1. tetragonal La2RuIr3Sb4 (No. 115): r²SCAN quadrupole coupling size (Ru) 84.5 MHz, highest NQR line (Ru) 25.3 MHz
2. I-42d AgInS2 (110)/I-42d CuGaSe2 (110) heterointerface: HSE (remark: not checked against measurements) valence offset (film less substrate) -0.70 eV, conduction offset (film less substrate) -0.62 eV
3. C9H7NO4 (P21): r²SCAN+rVV10 shifted to the HSE06 gap onset of direct absorption at 1 per μm 3.32 eV, calculated onset above band gap 0.01 eV, onset of direct absorption at 10 per μm 3.34 eV, direct absorption at 589 nm 0.00 per μm, efficiency of an ideal solar cell 0.5 μm thick by direct absorption 2.2 %
4. triclinic Li2CeCuCl8 (No. 2): r²SCAN+rVV10 nearest neighbours (Cu–Cl) 2.31 Å, nearest neighbours (Li–Cl) 2.47 Å, nearest neighbours (Ce–Cl) 2.59 Å
5. monoclinic Y3Al2Ge4 (No. 12): r²SCAN states at the Fermi level per eV per atom of its element (Y 4d) 0.67, states at the Fermi level per eV per atom of its element (Al 3p) 0.15, states at the Fermi level per eV per atom of its element (Ge 4s) 0.015, states at the Fermi level per eV per atom of its element (Ge 4p) 0.17
6. monoclinic Cu2CdGeSeS3 (No. 8): r²SCAN elastic constant (C46) -0.2 GPa
7. cubic BeHg3S4 (No. 215): r²SCAN hole mass (harmonic mean over directions) 0.883 m_e, shear modulus (Hill average) 22.59 GPa, Young's modulus (Hill average) 60.89 GPa, elastic constant C11 85.24 GPa, elastic constant C12 57.54 GPa
8. orthorhombic Fr2Mg3S4 (No. 72): r²SCAN+rVV10 field gradient Vzz (Fr) 7.83 ×10²¹ V/m², field gradient's asymmetry (Fr) 0.45, field gradient Vzz (S) 1.24 ×10²¹ V/m², field gradient's asymmetry (S) 0.93, quadrupole coupling size (S) 2.08 MHz, highest NQR line (S) 1.18 MHz
9. tetragonal Sm2Pd2Pb (No. 127): r²SCAN absorption of a small sphere in water (400 to 700 nm) 14 μm²/μm³, absorption of a small sphere in water (700 to 1350 nm) 6.5 μm²/μm³
10. Rb2LiPS4 (Fddd): r²SCAN+rVV10 mean electron mass 2.80 m_e
11. Sc12MgCo5 (Immm): r²SCAN field gradient Vzz (Mg) -0.89 ×10²¹ V/m², field gradient's asymmetry (Mg) 0.51, quadrupole coupling size (Mg) 4.28 MHz, highest NQR line (Mg) 1.23 MHz
12. hexagonal La3WO6Cl3 (No. 176): r²SCAN rms displacement at 298 K (Cl, c) 0.091 Å, rms displacement at 298 K (Cl, perpendicular to c) 0.098 Å
13. RbCuMnS2 (I-4m2): r²SCAN shifted to the HSE06 gap refractive index at long wavelengths 2.28, electronic permittivity 5.21, refractive index at 589 nm 2.43, birefringence at long wavelengths 0.200, birefringence at 589 nm 0.264, Abbe number 10
14. scheelite-type SrZnF4, strontium vacancy: r²SCAN with HSE06 band edges transition level above valence band (0/-1) 1.13 eV, transition level below conduction band (0/-1) 6.48 eV, transition level above valence band (-1/-2) 1.30 eV, transition level below conduction band (-1/-2) 6.30 eV
15. In6MoO12 (R-3), In on Mo's site: HSE transition level above valence band (+1/0) 0.12 eV, transition level below conduction band (+1/0) 3.55 eV, transition level above valence band (0/-3) 1.03 eV, transition level below conduction band (0/-3) 2.64 eV
16. trigonal zirconium(IV) molybdate (ZrMo2O8) (No. 164), hole transport: HSE06 + SOC Seebeck coefficient at 900 K (doping 1e+18 per cm³) 884 μV/K, Seebeck coefficient at 900 K (doping 1e+19 per cm³) 686 μV/K, Seebeck coefficient at 900 K (doping 1e+20 per cm³) 488 μV/K, Seebeck coefficient at 900 K (doping 1e+21 per cm³) 290 μV/K
17. ErNiAl4 (Cmcm): r²SCAN unscreened plasma energy of free electrons 4.42 eV, least unscreened plasma energy over polarisations 2.88 eV, lowest plasmon 15.97 eV, sunlight absorbed by an opaque piece 38 %, daylight through a 10 nm film 17 %, width of hyperbolic range 0.00 eV
18. FrAm(SeO4)2 (P-1): r²SCAN site moments (Am) 5.43 μB
19. tetragonal silicon dioxide (SiO2) (No. 122), (100) facet: r²SCAN+rVV10 surface ionization energy 8.64 eV; vs experiment: SiO2 (amorphous): surface ionisation energy 9.4 eV
20. orthorhombic EuCdGeSe4 (No. 40), on the r2SCAN+rVV10 structure: LC-ωPBE calculated least direct gap 6.42 eV; vs experiment: band gap 2.25 eV
21. tetragonal Pd5ZnP (No. 123): r²SCAN, from the Fermi surface mean plasma frequency 4.71 eV
22. TaW2Mo5 (I4/mmm): r²SCAN density of states within about 0.2 eV of the Fermi level 0.452 states/eV per atom
23. tetragonal AgCuZnSnTe4 (No. 82), tin vacancy: r²SCAN+rVV10 with HSE06 band edges unpaired electrons (charge +2) 0.00, unpaired electrons (charge +1) 1
24. tetragonal BaAg2GaTe4 (No. 121): r²SCAN+rVV10 interband ε2 (0.5 eV) 10, interband ε2 (0.75 eV) 7.7, interband ε2 (1 eV) 4.5, interband ε2 (1.25 eV) 2.8, interband ε2 (1.5 eV) 2.9, interband ε2 (2 eV) 3.3
25. tetragonal Sc4HfIr5 (No. 123): r²SCAN states at the Fermi level 0.27 per eV per atom
26. hexagonal Zr6GaC4 (No. 194): r²SCAN volume 15.7 Å³/atom
27. triclinic C7H13O8N (No. 1): r²SCAN+rVV10 distance to the next valence band 0.08 eV
28. CN (Pnnm), +1% uniaxial strain along [010], other dimensions held: GGA-PBEsol lowest optical phonon at the zone centre (negative if imaginary) 290.9 cm⁻¹
29. orthorhombic manganese sulphate (MnSO4) (No. 62): r²SCAN+U bulk over shear modulus 1.99, longitudinal sound speed 5.89 km/s, transverse sound speed 3.23 km/s, mean sound speed 3.60 km/s, Debye temperature 463 K, minimum lattice thermal conductivity 1.3 W/(m K)
30. double perovskite LiNd2OsO6: r²SCAN field gradient Vzz (Li) -0.069 ×10²¹ V/m², field gradient's asymmetry (Li) 0.47, quadrupole coupling size (Li) 0.066 MHz, highest NQR line (Li) 0.034 MHz
31. NaCu2(SeO4)2(OH)2 (C2/m): r²SCAN mean on site force constant (Na) 24 N/m, mean on site force constant (Cu) 303 N/m, mean on site force constant (H) 255 N/m, mean on site force constant (Se) 882 N/m, mean on site force constant (O) 289 N/m
32. orthorhombic CrO(SO4) (No. 19): r²SCAN+U volume 11.8 Å³/atom